DFT results

* Ti2Ni4Al3 (P-3m1): DFT-r2SCAN R(450 nm) 50 %, R(550 nm) 49 %, R(633 nm) 48 %, R(650 nm) 48 %
* NaFeP₂O₆F₂ (P2₁/c, No. 14): r2SCAN+U C46 -2.7 GPa
* ordered Hf₀.₇₅Zr₀.₂₅O₂ (P1, No. 1), Oᵢ, under the most favorable growth conditions for the defect: r2SCAN with HSE06 band edges defect formation energy E^f for a mid-gap Fermi level 1.38 eV
* 2H-MoS2 (P63/mmc), Bi on S's site: DD-RSH-CAM charge-state transition level (0/-1) referenced to the VBM 0.26 eV, charge-state transition level (0/-1) under the CBM 1.21 eV
* hcp Re (P6₃/mmc, No. 194): linear response in r2SCAN λep 0.83 [experiment: electron–phonon coupling constant 0.46 (by McMillan's formula, McMillan formula from Tc and Debye temperature)]
* Ca₂SiS₄ (Pnma, No. 62), 300 K: DFT-r2SCAN κL along a 2.6 W/(m·K), b-direction phonon thermal conductivity kph 3.8 W/(m·K), κL along c 5.2 W/(m·K)
* MgAg2SiTe4 (I-42m): DFT-r2SCAN softest optical mode frequency at q = 0 (negative if unstable) 34.38 cm⁻¹, average lattice thermal conductivity at room temperature 1.278 W/(m·K), lattice thermal conductivity perpendicular to the c axis at room temperature 1.396 W/(m·K), c-axis component of the lattice thermal conductivity tensor at room temperature 1.040 W/(m·K), mean phonon thermal conductivity κph at room temperature, excluding phonon-isotope scattering 1.300 W/(m·K)
* Cs₂Cd(SeO₃)₂ (R-3m, No. 166): DFT-r2SCAN Froehlich coupling parameter of the electron polaron 3.39, electron polaron binding energy 121 meV, conduction-band polaron mass 1.6 m_0, average LO phonon energy 35 meV